Simulation summary

At the r²SCAN+rVV10 level, CsLaCdBr₆ (space group P3̄1c, trigonal) shows a theoretical VBM–CBM gap of 3.99 eV.
According to WC, HfZrO4 (space group I41/a) (-1% biaxial strain in the (001) plane) has a theoretical VBM–CBM gap of 4.28 eV.
At the HSE level, Fe₄Pd₄Pt (space group I4/mmm, tetragonal) shows a theoretical VBM–CBM gap of 0.00 eV.
According to HSE, GeP₇ (space group P2₁/c, monoclinic) has a theoretical VBM–CBM gap of 1.12 eV.
At the HSEsol level, a sheet of ScOBr (space group Pmmn) (3 layers) shows a theoretical VBM–CBM gap of 4.73 eV.
According to HSE, LaNiN (space group P4₂/mmc, tetragonal) has a theoretical VBM–CBM gap of 0.00 eV.
According to HISS+SOC, Ca₄GeS₅ (space group I4, tetragonal) has a theoretical VBM–CBM gap of 3.26 eV.
According to r²SCAN, Ag₂RhHfO₅ (space group C2/m, monoclinic) has a theoretical VBM–CBM gap of 0.21 eV.
According to r²SCAN, LiAg₂RuF₈ (space group P2/m, monoclinic) has a theoretical VBM–CBM gap of 0.00 eV.
According to HSE, C₁₁H₁₁BrS₃Si (space group P1̄, triclinic) has a theoretical VBM–CBM gap of 3.91 eV.
At the HSE level, CuSe₂Br₆ (space group P1̄, triclinic) shows a theoretical VBM–CBM gap of 1.43 eV.
At the HSE level, Ga₃P₂Sb (space group I4̄m2, tetragonal) (+2.4% isotropic strain within the (001) plane) shows a theoretical VBM–CBM gap of 1.14 eV. In experiments on Ga3P2Sb (alloy, F-43m), the band gap is 1.7 eV (film, spectroscopic ellipsometry).
According to HSE, a random alloy of Cu2HgGe0.4Sn0.6S4 (space group I-42m) has a theoretical VBM–CBM gap of 0.84 eV.
According to TM, Ta₃NbSe₈ (space group R3m, rhombohedral) has a theoretical VBM–CBM gap of 0.00 eV.
According to HSE, Li₂Sc₃AsS₄ (space group R3̄m, rhombohedral) has a theoretical VBM–CBM gap of 0.00 eV.
According to r²SCAN+rVV10, 1T-tin diselenide (space group P3̄m1, trigonal) has a theoretical VBM–CBM gap of 0.90 eV. When it is measured, the band gap is 1.0 eV (1T layered hexagonal (trigonal), optical absorption).